First-principles data

CaNdTe2 (P4/nmm) | r2SCAN+rVV10 | heat of formation -1.81 eV atom⁻¹
BiBa₂I (P4/mmm) | PET-OMat-S (machine-learned potential) | heat of formation -1.29 eV atom⁻¹
RuHf₈Te₆ (Pmmn) | DFT (r2SCAN) | heat of formation -0.75 eV atom⁻¹
La6HfO12 (R-3) | DFT (r2SCAN) | heat of formation -3.46 eV atom⁻¹
Ca₄N₂HBr (R3̄m) | RPA@r2SCAN | heat of formation -1.22 eV atom⁻¹
monoclinic chromium(III) chloride | DFT (PBEsol) | heat of formation -1.18 eV atom⁻¹ [lab value: formation enthalpy -136.2 kcal/mol (violet form)]
Ta₁₆Ca₇PoO₄₈ (Fmm2) | HSEsol | heat of formation -3.02 eV atom⁻¹
CuPt₂Pd (Imma) | DFT (r2SCAN) | heat of formation -0.12 eV atom⁻¹
GeTe₂ (germanium ditelluride) (Pbcn) | MACE-MPA-0 (machine-learned potential) | heat of formation 0.00 eV atom⁻¹
Ga₅In₃P₂As₆ (R3m) | optB86b-vdW (remark: doubtful: it includes the strain energy of another functional's geometry) | heat of formation -0.23 eV atom⁻¹
WTi₂C₃ (C2/m) | DFT (r2SCAN) | heat of formation -0.70 eV atom⁻¹
SnInCu₂Pd₂ (I4mm) | r2SCAN+rVV10 | heat of formation -0.26 eV atom⁻¹
GaBa (Pnma) | DFT (r2SCAN) | heat of formation -0.46 eV atom⁻¹
Sn₃Mn₁₃ (Pm3̄m) | DFT (r2SCAN) (remark: doubtful: the cell isn't fully relaxed) | heat of formation 0.14 eV atom⁻¹
Pt₂PdTe₆ (P3̄1m) | r2SCAN+rVV10 | heat of formation -0.40 eV atom⁻¹
SnCo₂Mn (P4/mmm) | hybrid DFT (HSE06) (remark: doubtful) | heat of formation -0.13 eV atom⁻¹ [lab value: SnCo2Mn (Fm-3m): formation enthalpy -62.41 kJ/mol (powder, 298 K, high-temperature direct synthesis calorimetry)]